r2SCAN+D3(BJ) predicts that matlockite-type BiOI has a computed direct gap Eg,dir of 2.205 eV. Measurements on it find a smallest direct gap of 1.94 eV (298 K, optical absorption).
GGA-PBEsol predicts that Pb₃STe₂ in P3̄m1 has a hole effective mass mh* harmonically averaged over directions of 0.104 m_e, a GH of 28.10 GPa, an aggregate Young's modulus Y (VRH) of 70.80 GPa, a second-order elastic constant C11 of 85.37 GPa and a second-order elastic constant C12 of 25.24 GPa.
PW91 predicts that the (001) surface of rock-salt AgCl in Fm-3m (10.9 Å film) has a computed direct gap Eg,dir of 2.215 eV. In the lab, bulk AgCl (Fm-3m) shows a smallest direct gap of 5.15 eV.
GGA-PBE predicts that sphalerite ZnSe (uniaxial strain ∥ [001]: +1%) has a volume per atom of 23.9 Å3/atom. Experimentally, unstrained ZnSe (F-43m) has a volume of 22.76 Å³/atom (diffraction).
r2SCAN+rVV10 gives Rb2SnPo5 in I4/mcm a ΔEf of -0.54 eV/atom.
SevenNet-0 (machine-learned potential) predicts that delafossite LaCuO₂ in R3̄m has a volume per atom of 18.3 Å3/atom. In the lab, it shows a volume of 18.10 Å³/atom (diffraction).
r2SCAN meta-GGA predicts that a sheet of WMoTe4 in Pmn21 (2 layers) (remark: doubtful: it includes the strain energy of another functional's geometry) has an energy of cleavage of -0.07 J/m^2.
HSE06 hybrid DFT predicts that B3 BeTe (uniaxial strain ∥ [111]: +2%, transverse dimensions constant) has a computed direct gap Eg,dir of 4.201 eV. In the lab, unstrained BeTe (F-43m) shows a smallest direct gap of 4.2 eV.